Calculated properties

LaNiBN (space group P4/nmm), +2.4% isotropic strain within the (110) plane / GGA-PBEsol / volume per atom: 13.0 Å3/atom; vs experiment: unstrained LaNiBN (P4/nmm): volume 13.29 Å³/atom (diffraction)
AgInSe2 (space group R-3m) / r2SCAN+rVV10 / volume per atom: 22.2 Å3/atom; vs experiment: AgInSe2 (I-42d): volume 27.00 Å³/atom (diffraction)
Ir2P (space group Fm-3m) / r²SCAN / volume per atom: 14.2 Å3/atom; vs experiment: volume 14.19 Å³/atom (diffraction)
Li2MnBr4 (space group I-4) / r2SCAN+U / volume per atom: 28.5 Å3/atom
GaAs, +1.2% uniaxial deformation along [110] / bond-order (force field) / volume per atom: 22.8 Å3/atom; vs experiment: unstrained GaAs (F-43m): volume 22.59 Å³/atom (diffraction)
NaNCO (space group R3m) / MS2 / volume per atom: 14.0 Å3/atom; vs experiment: volume 13.93 Å³/atom (diffraction)
MgZnO2 (space group R-3m), +3% isotropic strain within the (0001) plane / rigid-ion Morse (force field) / volume per atom: 9.7 Å3/atom
V2O3F (space group Amm2) / r2SCAN+U / volume per atom: 10.4 Å3/atom
SrBi2O6 (space group P-31m) / r2SCAN+U / volume per atom: 16.0 Å3/atom; vs experiment: volume 15.77 Å³/atom (diffraction)
KO3Br (space group R3m), +3.6% isotropic strain within the (0001) plane / LDA / volume per atom: 15.7 Å3/atom; vs experiment: unstrained KO3Br (R3m): volume 16.95 Å³/atom (diffraction)
KLiH2Te2 (space group Pm) / GGA-PBE / volume per atom: 28.8 Å3/atom
tetragonal Ta5Si3 / r2SCAN+rVV10 / volume per atom: 15.7 Å3/atom; vs experiment: volume 15.44 Å³/atom (diffraction)